LiCuF<sub>4</sub> (I4<sub>1</sub>md); r2SCAN; volume 10.1 A^3/atom
Zr<sub>2</sub>TcAl (P4/mmm); r2SCAN; volume 18.5 A^3/atom
GaInN<sub>2</sub> (P3m1); PET-OMAD-S (machine-learned potential); volume 13.4 A^3/atom
VO (Cmcm); r²SCAN+U; volume 10.0 A^3/atom; vs measured: VO (Fm-3m): volume 8.74 Å³/atom (diffraction)
Ba8(BrO3)Br15 (Pm); r²SCAN+rVV10; volume 31.0 A^3/atom
LiBiS2 (Pnma); r2SCAN; volume 23.7 A^3/atom
LiLu<sub>2</sub>SbO<sub>6</sub> (P1); HSE06; volume 13.0 A^3/atom
MgZnSe<sub>2</sub> (P3m1), biaxially strained by +2% in the (0001) plane; PET-MAD-S 1.6+D3(BJ) (machine-learned potential); volume 24.7 A^3/atom